Calculated properties

compound, space group, case, method, remark, result, lab value
Bi2Te2Se, No. 11, -, r2SCAN+rVV10, -, single-crystal elastic constant C11 60.3 GPa; single-crystal elastic constant C12 19.9 GPa; single-crystal elastic constant C13 27.1 GPa; single-crystal elastic constant C22 53.5 GPa; single-crystal elastic constant C23 27.9 GPa; single-crystal elastic constant C33 58.3 GPa, -
SrNi3Ge2, No. 194, "(10-10) facet, 6.9 Å film", DFT (PBEsol), -, average DOS within approximately ±0.2 eV of the Fermi level 0.799 states/eV per atom, -
ZnV3O8, No. 1, "(1-10) facet, outermost layer O, subsurface O and V, from the bulk band edges", r2SCAN meta-GGA, -, surface IP 6.16 eV, -
CGe8Si3, No. 156, -, r2SCAN meta-GGA, -, lowest zone-center optical phonon frequency (negative if imaginary) 44.69 1/cm, -
CaPdPtGa2, P4/nmm, -, r2SCAN meta-GGA, -, ρλ along the worst axis 23.2 ×10⁻¹⁶ Ω m², -
K3Cu2HP4O14, No. 2, -, r2SCAN shifted to the HSE06 gap, -, index of refraction at 51° to the b-axis for a wavelength of 589 nm 1.54; refractive index n for 589 nm light polarised at 38° to the c axis 1.58; 589 nm refractive index along an indicatrix axis inclined at 4° to a 1.65, -
HfCo2Cu, P4/mmm, -, r2SCAN meta-GGA, -, ε2^inter(3 eV) 26; ε2^inter(5 eV) 7.2, -
Ba5Hf4S13, No. 139, -, r2SCAN + spin-orbit coupling, "The undoped crystal's own electrons and holes change the coefficient by 10 μV/K or more up to 10¹⁹ per cm³ at 900 K, and the second set's often at heavier doping and lower temperature too. Those values hang on the gap, and on giving electrons and holes the same relaxation time. r2SCAN usually makes a gap too narrow. HSE06 gives these bands a gap of 1.37 eV", thermoelectric power of the undoped crystal parallel to the a axis at 600 K -568 uV/K; thermoelectric power of the undoped crystal parallel to the a axis at 900 K -377 uV/K, -
AgAuF7, Pnma, -, r2SCAN and HSE06, -, ν of the strongest IR band 525 1/cm; infrared intensity IIR of the strongest IR-active phonon 686 km/mol; total IR intensity 1749 km/mol; highest LO frequency of the IR-active modes 666 1/cm, -
Na2TeO4, No. 60, -, r2SCAN shifted to the HSE06 gap, -, direct-transition absorption onset at α = 1 × 10⁴ cm⁻¹ 4.50 eV; calculated offset of the absorption onset above the band gap 0.60 eV; direct-transition absorption onset at α = 10 × 10⁴ cm⁻¹ 5.07 eV; coefficient of direct absorption for 589 nm light 0.00 per μm; ideal solar cell efficiency for a 0.5 μm thick absorber with direct absorption only 0.0 %, -
SeO2, No. 135, "(201) facet, outermost layer O, subsurface Se, from the bulk band edges", HSE06 hybrid DFT, -, E_vac − E_CBM 3.31 eV, -
Tl2Mn2CrS6, No. 12, -, r2SCAN meta-GGA, -, density of states at the Fermi level 0.36 per eV per atom, -
Fm-3m TiN(100) on Fm-3m CaF2(110), -, -, r2SCAN+rVV10, this method failed a lab check: work of separation, work of separation 0.74 J/m^2, -
A-type Y2O3, P-3m1, -, r2SCAN meta-GGA, without LO-TO splitting, highest optical phonon frequency at Γ 504 1/cm, "Y2O3 (Ia-3): highest zone-centre phonon = 592 cm⁻¹ (powder, Raman)"
Sn in place of Al or Ga at the interface of Al0.25Ga0.75N on GaN(0001), -, 0.95×10¹⁴ per cm², r2SCAN meta-GGA, -, dopant energy at the interface relative to that in bulk GaN 0.05 eV; dopant energy at the interface relative to that in bulk Al0.25Ga0.75N -0.06 eV, -
Cu2NiO2, No. 15, at 300 K, r2SCAN+U, -, cubic force at classical thermal amplitudes (% of harmonic) 21; four-phonon scattering as a percentage of all scattering of heat-carrying phonons 17; coherences' conductivity κC as a percentage of total lattice thermal conductivity 4, -